Computed values

Task: estimate the DFT-r2SCAN result for monoclinic ZnSc6S5 (C2/m).
Answer: E above hull 31 meV/atom, cohesive energy (E_coh) 5.17 eV/atom, electronic density of states at the Fermi level N(EF) 0.35 per eV per atom, band-structure Sommerfeld coefficient γ_band 9.8 mJ/(mol K²) and crystal density 3.79 g/cm³

Task: estimate the DFT-r2SCAN result for monoclinic Ca3MgRh (C2/m).
Answer: E above hull 77 meV/atom, cohesive energy (E_coh) 2.89 eV/atom, electronic density of states at the Fermi level N(EF) 0.56 per eV per atom, band-structure Sommerfeld coefficient γ_band 6.60 mJ/(mol K²) and crystal density 2.85 g/cm³

Task: estimate the PBEsol+DMFT result for trigonal SrCuTeO6 (P-31c) (under biaxial strain of +1.6% in the (0001) plane).
Answer: coefficient of the T-linear term in the electronic heat capacity 12.861 mJ/(mol K²)

Task: estimate the r2SCAN+rVV10 result for monoclinic Tl2CdU2Se6 (C2/m).
Answer: E above hull 41 meV/atom, cohesive energy (E_coh) 4.18 eV/atom, electronic density of states at the Fermi level N(EF) 0.21 per eV per atom, band-structure Sommerfeld coefficient γ_band 5.6 mJ/(mol K²), crystal density 7.26 g/cm³ and E_form (SOC) -1.045 eV/atom

Task: estimate the DFT-r2SCAN result for tetragonal ZrRh5In4 (P4/mmm).
Answer: E above hull 44 meV/atom, cohesive energy (E_coh) 4.86 eV/atom, electronic density of states at the Fermi level N(EF) 0.48 per eV per atom, band-structure Sommerfeld coefficient γ_band 11.3 mJ/(mol K²) and crystal density 10.57 g/cm³

Task: estimate the PBEsol+DMFT result for monoclinic ZrTiCu (Cm).
Answer: coefficient of the T-linear term in the electronic heat capacity 4.188 mJ/(mol K²)

Q: What does DFT-r2SCAN give for Pd7ZnSb2Te2 (I4/mmm)?
A: The E above hull is 95 meV/atom, the cohesive energy (E_coh) is 3.68 eV/atom, the electronic density of states at the Fermi level N(EF) is 0.37 per eV per atom, the band-structure Sommerfeld coefficient γ_band is 10.4 mJ/(mol K²), the crystal density is 9.04 g/cm³ and the E_form (SOC) is -0.358 eV/atom.

Task: estimate the r2SCAN+rVV10 result for a-Al0.45Ti0.3Hf0.25O1.77 (remark: a learned potential made the glass).
Answer: S_vib(300 K) 1.95 k_B per atom and ZPVE 79.9 meV/atom

Q: What does PBEsol+DMFT give for IrCoSi (P4/nmm)?
A: The coefficient of the T-linear term in the electronic heat capacity is 10.107 mJ/(mol K²).

Q: What does PBEsol+DMFT give for hexagonal LaRu2Ga3 (P6/mmm)?
A: The coefficient of the T-linear term in the electronic heat capacity is 15.594 mJ/(mol K²).

Task: estimate the DFT-r2SCAN result for tetragonal Cu2HgO4 (I4_1/amd).
Answer: heat capacity Cv at 50 K 33.6 J/(mol K), heat capacity Cv at 100 K 62.3 J/(mol K), heat capacity Cv at 200 K 107.1 J/(mol K), heat capacity Cv at 298 K 133.7 J/(mol K), heat capacity Cv at 600 K 162.4 J/(mol K) and heat capacity Cv at 1000 K 170.1 J/(mol K)

Task: estimate the PBEsol+DMFT result for rhombohedral Ca2Co3Zn (R-3m).
Answer: coefficient of the T-linear term in the electronic heat capacity 86.28 mJ/(mol K²)

Task: estimate the DFT-r2SCAN result for tetragonal CaAu2Zn4 (P4_2/mnm).
Answer: E above hull 0.0 meV/atom, cohesive energy (E_coh) 2.56 eV/atom, electronic density of states at the Fermi level N(EF) 0.30 per eV per atom, band-structure Sommerfeld coefficient γ_band 4.97 mJ/(mol K²), crystal density 9.27 g/cm³ and E_form (SOC) -0.452 eV/atom

Task: estimate the DFT-r2SCAN result for orthorhombic TaNbPd6 (Pmm2).
Answer: E above hull 6 meV/atom, cohesive energy (E_coh) 5.33 eV/atom, electronic density of states at the Fermi level N(EF) 0.51 per eV per atom, band-structure Sommerfeld coefficient γ_band 9.60 mJ/(mol K²), crystal density 12.41 g/cm³ and E_form (SOC) -0.455 eV/atom

Q: What does DFT-r2SCAN give for Chevrel-phase ErMo6Se8?
A: The E above hull is 22 meV/atom, the electronic density of states at the Fermi level N(EF) is 0.50 per eV per atom, the band-structure Sommerfeld coefficient γ_band is 17.5 mJ/(mol K²) and the crystal density is 7.45 g/cm³.

In experiments on PtGe2 (Pnnm), the volume is 17.39 Å³/atom (diffraction).
Q: What does DFT-r2SCAN give for orthorhombic PtGe2 (Pnnm)?
A: The average atomic volume at 300 K is 17.96 Å3/atom, the theoretical density at a temperature of 300 K is 10.49 g/cm³, the bulk modulus K0 in the static approximation is 111 GPa, the isobaric heat capacity at 300 K is 73.8 J/(mol K), the mass-specific heat capacity at 300 K is 0.217 J/(g K) and the molar electronic heat capacity Ce is 0.6 J/(mol K).

Task: estimate the DFT-r2SCAN result for YFePdGe2 (I-4m2).
Answer: E above hull 36 meV/atom, cohesive energy (E_coh) 4.76 eV/atom, electronic density of states at the Fermi level N(EF) 0.39 per eV per atom, band-structure Sommerfeld coefficient γ_band 4.55 mJ/(mol K²) and crystal density 7.48 g/cm³

Task: estimate the r2SCAN+U result for hexagonal BaMn(CO3)F2 (P6_3/m).
Answer: heat capacity Cv at 50 K 39.2 J/(mol K), heat capacity Cv at 100 K 86.4 J/(mol K), heat capacity Cv at 200 K 128.8 J/(mol K), heat capacity Cv at 298 K 148.0 J/(mol K), heat capacity Cv at 600 K 176.8 J/(mol K) and heat capacity Cv at 1000 K 189.6 J/(mol K)

Q: What does DFT-r2SCAN give for monoclinic Ba3Ag4Al2 (C2/m)?
A: The E above hull is 55 meV/atom, the cohesive energy (E_coh) is 2.99 eV/atom, the electronic density of states at the Fermi level N(EF) is 0.51 per eV per atom, the band-structure Sommerfeld coefficient γ_band is 10.89 mJ/(mol K²) and the crystal density is 5.63 g/cm³.

Q: What does DFT-r2SCAN give for orthorhombic BaPd2Al (Pmmn)?
A: The E above hull is 0.0 meV/atom, the cohesive energy (E_coh) is 4.22 eV/atom, the electronic density of states at the Fermi level N(EF) is 0.33 per eV per atom, the band-structure Sommerfeld coefficient γ_band is 3.08 mJ/(mol K²) and the crystal density is 6.55 g/cm³.

Q: What does PBEsol+DMFT give for D019 Fe3Sn (P6_3/mmc)?
A: The coefficient of the T-linear term in the electronic heat capacity is 185.80 mJ/(mol K²).

Q: What does DFT-r2SCAN give for kieserite-type MgSeO4·H2O (C2/c)?
A: The heat capacity Cv at 50 K is 19.8 J/(mol K), the heat capacity Cv at 100 K is 54.9 J/(mol K), the heat capacity Cv at 200 K is 105.3 J/(mol K), the heat capacity Cv at 298 K is 135.9 J/(mol K), the heat capacity Cv at 600 K is 179.1 J/(mol K) and the heat capacity Cv at 1000 K is 198.9 J/(mol K).

Q: What does DFT-r2SCAN give for orthorhombic Cr3GeN (Cmcm)?
A: The E above hull is 17 meV/atom, the cohesive energy (E_coh) is 4.16 eV/atom, the electronic density of states at the Fermi level N(EF) is 0.61 per eV per atom, the band-structure Sommerfeld coefficient γ_band is 7.15 mJ/(mol K²) and the crystal density is 6.55 g/cm³.

Task: estimate the DFT-r2SCAN result for tetragonal YPd2In7 (I4/mmm).
Answer: E above hull 0.0 meV/atom, cohesive energy (E_coh) 3.43 eV/atom, electronic density of states at the Fermi level N(EF) 0.30 per eV per atom, band-structure Sommerfeld coefficient γ_band 7.0 mJ/(mol K²) and crystal density 8.04 g/cm³

Q: What does DFT-r2SCAN give for trigonal Fe7Ni2 (P-3m1)?
A: The E above hull is 24 meV/atom, the cohesive energy (E_coh) is 4.70 eV/atom, the electronic density of states at the Fermi level N(EF) is 0.58 per eV per atom, the band-structure Sommerfeld coefficient γ_band is 12.24 mJ/(mol K²) and the crystal density is 8.08 g/cm³.

Task: estimate the DFT-r2SCAN result for hexagonal Sc6ZnAs2 (P-62m).
Answer: E above hull 30 meV/atom, cohesive energy (E_coh) 4.29 eV/atom, electronic density of states at the Fermi level N(EF) 0.44 per eV per atom, band-structure Sommerfeld coefficient γ_band 9.36 mJ/(mol K²) and crystal density 4.35 g/cm³

Q: What does DFT-r2SCAN give for Ni-W-B amorphous alloy (30 at.% W and 20 at.% B, balance Ni) (remark: a learned potential made the glass)?
A: The S_vib(300 K) is 3.37 k_B per atom and the ZPVE is 45.3 meV/atom.

Q: What does DFT-r2SCAN give for NiPd3 (Pnnm)?
A: The E above hull is 33 meV/atom, the cohesive energy (E_coh) is 4.23 eV/atom, the electronic density of states at the Fermi level N(EF) is 0.72 per eV per atom, the band-structure Sommerfeld coefficient γ_band is 6.84 mJ/(mol K²) and the crystal density is 11.09 g/cm³.

Q: What does DFT-r2SCAN give for tetragonal CoNi2Rh (I-4m2)?
A: The E above hull is 0.0 meV/atom, the cohesive energy (E_coh) is 4.88 eV/atom, the electronic density of states at the Fermi level N(EF) is 0.82 per eV per atom, the band-structure Sommerfeld coefficient γ_band is 7.68 mJ/(mol K²) and the crystal density is 9.96 g/cm³.

Q: What does DFT-r2SCAN give for Sc6RhCu5 (Cmmm)?
A: The E above hull is 3 meV/atom, the cohesive energy (E_coh) is 4.49 eV/atom, the electronic density of states at the Fermi level N(EF) is 0.65 per eV per atom, the band-structure Sommerfeld coefficient γ_band is 18.5 mJ/(mol K²) and the crystal density is 5.65 g/cm³.

Q: What does r2SCAN+rVV10 give for amorphous Zr86Bi9Ti5 oxide (remark: a learned potential made the glass)?
A: The S_vib(300 K) is 2.33 k_B per atom and the ZPVE is 67.0 meV/atom.

Task: estimate the r2SCAN+rVV10, quasi-harmonic to first order, at constant pressure, with the electrons' part, if any result for orthorhombic CuZn10Mn13Te24 (C222).
Answer: r2SCAN-calculated heat capacity Cp at 300 K 1162 J/(mol K)